First-principles data

crystal	space group	method	remark	result	experiment
LaCrO3	Imma	r2SCAN+U	-	largest atomic moment 2.36 μB; magnetisation 0.00 T; lead of parallel spins over the best other order -68 meV per magnetic atom	LaCrO3 (perovskite, Pnma): ordered moment = 2.8 μB (for Cr)
MgCoTe3	P2_1	r2SCAN+rVV10	the magnetic order is undecided	largest atomic moment 1.44 μB; magnetisation 0.09 T; size of the spin polarisation at Fermi level 100 %; lead of parallel spins over the best other order 0.0 meV per magnetic atom	-
GeRu2O5	C2/c	r2SCAN	-	largest atomic moment 0.63 μB; magnetisation 0.28 T	-
BaMo2O6	R3m	r2SCAN	-	largest atomic moment 0.54 μB; magnetisation 0.17 T; size of the spin polarisation at Fermi level 100 %; lead of parallel spins over the best other order 5 meV per magnetic atom	-
Tb2Fe17C2	C2/m	r2SCAN	4f moments left out	largest atomic moment 2.96 μB; magnetisation 1.81 T; size of the spin polarisation at Fermi level 17 %; lead of parallel spins over the best other order 56 meV per magnetic atom	-
Ni3(PO4)2	P2_1/c	r2SCAN+U	-	largest atomic moment 1.75 μB; magnetisation 0.00 T; lead of parallel spins over the best other order -6 meV per magnetic atom	-
Ti4V4N7	I4/mmm	r2SCAN	-	largest atomic moment 1.31 μB; magnetisation 0.00 T; size of the spin polarisation at Fermi level 0.00 %; lead of parallel spins over the best other order -162 meV per magnetic atom	-
Ni2Mo3Cl14	P-1	r2SCAN+U+rVV10	-	largest atomic moment 2.07 μB	-
orthorhombic BiMnO3	-	r2SCAN	-	largest atomic moment 3.43 μB; magnetisation 0.79 T; size of the spin polarisation at Fermi level 100 %; lead of parallel spins over the best other order 26 meV per magnetic atom	BiMnO3 (monoclinic distorted perovskite, C2/c): saturation moment per atom = 0.784 μB (magnetization); BiMnO3 (monoclinic perovskite, C2): ordered moment = 3.2 μB (for Mn, 20 K, neutron powder diffraction)
Mn2CrSbS6	Cm	r2SCAN+U+rVV10	-	largest atomic moment 4.12 μB; magnetisation 0.64 T; size of the spin polarisation at Fermi level 78 %; lead of parallel spins over the best other order 27 meV per magnetic atom	-
GaCr8Te16	R-3m	r2SCAN+rVV10	-	largest atomic moment 3.17 μB; magnetisation 0.00 T; size of the spin polarisation at Fermi level 0.00 %; lead of parallel spins over the best other order -5 meV per magnetic atom	-
CuVO2	C2/m	r2SCAN+U	the magnetic order is undecided	largest atomic moment 1.52 μB; magnetisation 0.00 T	-
MnPd4	I4/m	r2SCAN	-	largest atomic moment 4.22 μB; magnetisation 0.00 T; size of the spin polarisation at Fermi level 0.00 %; lead of parallel spins over the best other order -38 meV per magnetic atom	-
BaCeAu4Ge4	P4/mmm	r2SCAN	the magnetic order is undecided	largest atomic moment 1.05 μB; magnetisation 0.00 T; size of the spin polarisation at Fermi level 0.00 %; lead of parallel spins over the best other order -3 meV per magnetic atom	-
Ag2ScRuO5	I4mm	r2SCAN	-	largest atomic moment 1.17 μB; magnetisation 0.00 T; size of the spin polarisation at Fermi level 0.00 %; lead of parallel spins over the best other order -6 meV per magnetic atom	-
CrRhAs	P-62m	r2SCAN	-	largest atomic moment 3.42 μB; magnetisation 0.00 T; size of the spin polarisation at Fermi level 0.00 %; lead of parallel spins over the best other order -14 meV per magnetic atom	ordered moment = 2.21 μB (for Cr, 3.5 K, neutron powder diffraction)